DFT results

[VASP (PBEsol)] aluminum-doped 4H-SiC with a doping concentration of 10^20.7 cm⁻³, annealed at 1250 °C after growth at 2200 °C, an anion share of 1 and a hydrogen pressure of 10^−3 bar (remark: hydrogen from H2 or its compound with the anion, whichever gives it the lower chemical potential; in holes, at the solubility limit): log10 doping limit (cm⁻³) = 20.70
[PBE] GeSi2N4 (space group R3m, No. 160), +1.5% [0001] uniaxial strain: static relative permittivity = 14
[PBE] CuIr (space group P-3m1): softest optical mode frequency at q = 0 (negative if unstable) = 73.28 cm-1
[revPBE] SiO2 (space group I41/amd): E − E_rutile = 52.33 meV/atom
[PBEsol+DMFT at 600 K with a fixed double counting] ordered Hf0.5Zr0.5Co (space group Fm-3m, No. 225), double counting: fixed, kelvin: 600: magnetic-ion contribution to the states at the poorer edge of the DMFT gap (0 if there is no gap or a wide band sets it) = 0.0 %
[HSE06] CsYMo2O8 (space group P-3m1, No. 164): V/N = 22 Å³/atom
[PBEsol] CSi3(11-20) surface (space group R3m, No. 160), film thickness 4.9 Å: work function φ = 5.1 eV
[PBE+U] V2InSe2O10 (space group P1): highest spin moment of any atom = 1.880 Bohr magnetons
[r2SCAN+rVV10] Li8BaAu (space group Pmmm, No. 47): frequency of the highest optical mode at q = 0 neglecting LO–TO splitting = 385 cm-1, lowest optic-mode frequency ω_opt,min = 32 cm-1, in-phase vibration frequency of Ba and its periodic replicas = 55 cm-1
[PET-OMAD-S (machine-learned potential)] niggliite (PtSn), at p = 6 GPa: V/N = 19 Å³/atom [observed: PtSn (P63/mmc) at ambient pressure: volume 19.78 Å³/atom (diffraction)]
[r2SCAN+U] NiMnF6 (space group I4/m, No. 87): density = 3.67 g cm⁻³, formation energy with respect to competing phases = 23 meV/atom
[r2SCAN] Li2CuAl (space group Fm-3m): V/N = 13 Å³/atom
[PBE] Ca3Cd4 (space group I4/mmm, No. 139): magnetization M = 0.0 Bohr magnetons per atom
[r2SCAN] tetragonal BaFe2As2 (space group I4/mmm, No. 139) (remark: doubtful: a missing or small moment may come from starting with too little spin, or none): V/N = 19 Å³/atom [observed: volume 20.43 Å³/atom (293 K, diffraction)]
[HSEsol] Al2Se3 (space group Pna21): magnetization M = 0.0 Bohr magnetons per atom
[Boltzmann equation in PET-MAD, on a structure that the potential relaxed and DFT didn't] AcCl3 (space group P63/m), temperature: 300: relative coherence contribution to the lattice thermal conductivity at 300 K (BTE, machine-learned potential) = 10 %, fraction of the scattering of heat-carrying phonons arising from four-phonon (4ph) processes at 300 K in a Boltzmann transport calculation with a machine learning interatomic potential (MLIP) = 13 %, phonon mean free path at 50% cumulative lattice thermal conductivity at 300 K (BTE, machine-learning potential) = 19.2 nm